DFT results

crystal & space group & case & theory & result & measured \\
\hline
Al3GaP3Sb & Amm2 & - & vdW-DF3-opt1 & formation energy from the elements -0.44 eV per atom & - \\
Ta2B(101) [I4/mcm]/K2SO4(001) [Pnma] interface & - & - & r2SCAN+rVV10 & minimum atom–atom distance between film and substrate 2.36 Å; interfacial dipole shift 3.04 eV & - \\
ScCoCuIn & F-43m, #216 & - & DFT-r2SCAN & bulk modulus K 108 GPa & - \\
Nb6Au7 & R-3m, #166 & - & DFT-r2SCAN & cell volume per atom 17.9 Å³/atom & - \\
HgI2 (mercuric iodide) & P6_3/mmc, #194 & - & optB86b-vdW & cell volume per atom 35.8 Å³/atom & HgI2 (P42/nmc): volume = 39.46 Å³/atom (diffraction) \\
TaBe3 & R-3m, #166 & - & DFT-r2SCAN & (ρλ)_max (worst transport axis) 22.1 ×10⁻¹⁶ Ω m² & - \\
Ca3Zn2Ge4 & C2/m, #12 & - & DFT-r2SCAN & interband ε2 averaged over 800–2500 nm 11 & - \\
Pd6B & Fddd & - & DFT-r2SCAN & orbital-resolved DOS at EF for Pd 4d (eV⁻¹ per Pd atom) 0.53; orbital-resolved DOS at EF for B 2p (eV⁻¹ per B atom) 0.069 & - \\
Fe5AgSe2 & P4mm, #99 & - & r2SCAN+rVV10 & cell volume per atom 16.9 Å³/atom & - \\
ordered Mg0.5Cd0.5S & R3m, #160 & p-type conduction & HSE06+SOC & largest ratio of power factor to scattering time at 300 K 13 ×10¹⁰ W/(m K² s); largest ratio of power factor to scattering time at 600 K 31 ×10¹⁰ W/(m K² s); largest ratio of power factor to scattering time at 900 K 52 ×10¹⁰ W/(m K² s) & - \\
Zn(NO3)2 (zinc nitrate) & R3, #146 & - & DFT-HSE06 & calculated smallest direct gap 4.63 eV; calculated E_gap with SO coupling 3.52 eV & - \\
amorphous Si79Al21 oxynitride with 33% N & - & - & a learned potential & dens. 2.643 g/cm^3; number density (ρN) 79.176 atoms/nm³; average cation coordination number 4.029 & - \\
Hf3Zn3N (111) & Fd-3m, #227 & top layer 3 Hf, then ZnN3 & DFT-r2SCAN & E_vac − EF 3.57 eV & - \\
CuF3 (copper(III) fluoride) & P6_322, #182 & - & DFT-r2SCAN & average phonon frequency of the Cu atoms 279 1/cm; average phonon frequency of the F atoms 329 1/cm & - \\
Rb2SrSn2S4 & C2/m, #12 & (001) biaxial strain, ε = -1% & PET-OMAD-S (machine-learned potential) & energy relative to the unstrained structure 1.107 meV per atom; average of the two in-plane principal stresses (tension taken as positive) -0.589 GPa & - \\
Ge4Te3S & P2/c & (001) surface, ending in Ge over Ge and Te3S & r2SCAN+rVV10 & specific surface energy 0.37 J m-2 & - \\